Calculated properties

Formula	Symmetry	Case	Method	V/N [Å3/atom]	measured
CoSn15Te16	P1	-	r2SCAN+rVV10	31.3	-
Bi₆Hf₉Te₁₆	P1̄, No. 2	-	r2SCAN+rVV10	32.0	-
In₂NAs	R3m, No. 160	-	DFT-HSE06	21.4	-
PdSe2	Pa-3	at 6 GPa	DFT-PBEsol	18.4	PdSe2 (Pbca) at ambient pressure: volume = 21.20 Å³/atom (diffraction)
bilayer nickelate La₃Ni₂O₆	-	at 4 GPa	DFT-PBEsol	13.0	La3Ni2O6 (I4/mmm) at ambient pressure: volume = 13.83 Å³/atom (298 K, diffraction)
C₁₁H₁₈INO₆	P2₁, No. 4	-	r2SCAN+rVV10	9.4	-
ordered GaP₀.₄As₀.₆	I4̄m2, No. 119	-	GFN1-xTB (tight binding)	23.4	-
RaZr(AsO₄)₂	C2/m, No. 12	-	DFT-r2SCAN	16.6	-
Rb₂PaNp₂S₆	C2/m, No. 12	-	r2SCAN+rVV10	30.8	-
KCu₃F₈	C2/m, No. 12	-	DFT-r2SCAN	12.5	-
V₃Si₅Ge	C2, No. 5	-	DFT-PBEsol	12.7	-
B2 PdCu	-	-	DFT-PBEsol	13.0	volume = 13.34 Å³/atom (diffraction)
Hf₂ZrGa₃	Cmmm, No. 65	+0.75% biaxial strain in the (001) plane	DFT-PBEsol	18.0	-
RbLiWO4	P31c	-	DFT-r2SCAN	18.2	-
BiCrO₃	R3m, No. 160	-	r2SCAN+U	12.3	BiCrO3 (C2/c): volume = 11.78 Å³/atom (7 K, diffraction)
InPS3	Immm	-	vdW-DF3-opt2	23.4	-
Rb2CdSnTe4	I-42m	-	DFT-PBEsol	35.2	-
Cs₄Sn₃PbSb₄	P3m1, No. 156	-2.4% biaxial strain in the (10-10) plane	DFT-PBEsol	39.2	-
ZrSnSi₂CGe₃	Cm, No. 8	-	DFT-HSE06	20.1	-
Sr₂CaLaTe₄	P2/m, No. 10	-	r2SCAN+rVV10	34.7	-
BaSr₂O₃	C2/c, No. 15	-	DFT-r2SCAN	18.5	-
InB₇P₆As₂	P3m1, No. 156	-0.8% biaxial strain in the (0001) plane	r2SCAN+D3(BJ)	13.3	-
CuH10As4O16	P-1	-	r2SCAN+rVV10	9.9	-
Ba₂CrNbS₆	C2/m, No. 12	-	DFT-r2SCAN	23.1	-
WCo₂Al₃	P4/mmm, No. 123	-	PET-OMAD-S (machine-learned potential)	12.5	-
Au₂Al₂Sn	I4/mmm, No. 139	-	DFT-r2SCAN	19.4	-
Zr(HPO₄)F₂	P1̄, No. 2	-	r2SCAN+rVV10	13.0	-
ordered CGe₀.₄Si₀.₆	R3m, No. 160	-	DFT (LDA)	11.0	-
AgMnAsS3	P4322	-	DFT-r2SCAN	19.8	-
La₂PtZn	P2₁/m, No. 11	-	revTPSS	25.5	-
Rb₂AgTlF₆	C2/m, No. 12	-2% uniaxial strain along [100]	DFT-r2SCAN	18.1	-
Sc₂HfNbN₄	P2/m, No. 10	-	DFT-r2SCAN	11.2	-